Calculated properties

crystal  symmetry  case  functional  calculated E_g [eV]  experiment
FrWF6  C2/c, monoclinic  -  HSE06  2.1  -
TaO2  P21/c, monoclinic  -  HSE06  0.9  TaO2 (P42/mnm): band gap 0.3 eV (film, spectroscopic ellipsometry)
Ba4C2N4Br2ICl  P1, triclinic  -  HSE06  4.9  -
Cs3Ce3YS8  R-3m, rhombohedral  -  r2SCAN+rVV10  0.0  -
2H-WS2  P63/mmc  +2.25% uniaxial strain along [11-20], other dimensions held  r2SCAN+rVV10  1.1  unstrained WS2 (2H, P63/mmc): band gap 1.4 eV (bulk, indirect)
Sr3GeI8  C222  -  r2SCAN+rVV10  3.4  -
Ce2O(AsO4)2  Cmce, orthorhombic  -  HSE06  3.8  -
Ca2GaSbO6  C2/m, monoclinic  -  HSE06  4.1  -